Computed values

Compound; Symmetry; Case; experiment; Theory; Result
half-Heusler TaIrGe; -; temperature: 300, grain: 20; -; r2SCAN+rVV10; lattice thermal conductivity along the c axis at 300 K (BTE, r2SCAN) 35.63 W/(m K)
bixbyite indium oxide; -; defect pair of a Ge substitutional on In and a Mg substitutional on In; -; r2SCAN; (1+/0) charge transition level above the VBM -0.02 eV
Ba2LaAl2As4; C2/m; -; -; r2SCAN+rVV10; calculated bandgap energy 0.0 eV
BaNbSbO6; P-31c; -; -; r2SCAN; "K/μ 2.42; vl 5.23 km/s; vt 2.70 km/s; mean sound velocity vm 3.02 km/s; Debye temp. 358 K; minimal lattice thermal conductivity (k_min) 0.94 W/(m K)"
CuMg2AlSe4; I-42m; hole transport; -; HSE06 + SOC; "300 K Seebeck coefficient when doped to 1e+18 carriers per cubic centimeter 572 μV/K; 300 K Seebeck coefficient when doped to 1e+19 carriers per cubic centimeter 377 μV/K; 300 K Seebeck coefficient when doped to 1e+20 carriers per cubic centimeter 208 μV/K; 300 K Seebeck coefficient when doped to 1e+21 carriers per cubic centimeter 97 μV/K"
Ti3MoC3; Cmcm; element: O; -; r2SCAN; "average binding energy per O atom in the voids 3.48 eV; relative volume change on filling with oxygen 3.9 %; energy of the O-filled structure relative to competing phases 212 meV atom⁻¹"
VCr4Ga; C2/m; -; -; r2SCAN; "elastic shear modulus 96.3 GPa; Young modulus 224 GPa; negative ratio of transverse to axial strain 0.16; density ρ 6.79 g/cm3; K 110 GPa; A^U 0.05"
Ca3Pd2Zn2; Pbcm; -; -; r2SCAN; atomic volume 23 Å3/atom
CsCl-type RbI; Pm-3m; -; RbI (Fm-3m): volume = 49.21 Å³/atom (diffraction); r2SCAN+rVV10; atomic volume 42 Å3/atom
ScNbMo4; F-43m; -; -; r2SCAN; "optical reflectivity R at 450 nm 64 %; optical reflectivity R at 550 nm 67 %; optical reflectivity R at 633 nm 65 %; optical reflectivity R at 650 nm 65 %"
MoS2(0001) [R3m]/CdSe(10-10) [P63mc]; -; -; -; r2SCAN+rVV10 with HSE06 band edges; "valence band lineup (MoS2 measured from CdSe) 0.386 eV; conduction band lineup (MoS2 measured from CdSe) 0.340 eV"
magnesium tungstate (MgWO4); I41/a; -; -; MS1; effective mass of electrons 1.39 m₀
V2WRu9; R3m; 99Ru Mössbauer resonance; -; r2SCAN; average isomer shift relative to Ru metal 0.07 mm/s
LaGaN; P4/nmm; (100) surface; -; LDA; surface energy γ 1.0 J m-2
NiTi(PO4)2; R3; -; -; r2SCAN+U and HSE06; "ε_inf 3.33; ionic contribution to the dielectric constant 6.96; index of refraction 1.82; birefringence δ 0.012; sub-bandgap reflectance 0.085; electronic polarizability αe 14.9 Å³ per formula unit"
TaNb5Ru2; I4/mmm; -; -; PBEsol; lowest zone-centre optic mode frequency (negative when imaginary) 112.7 cm⁻¹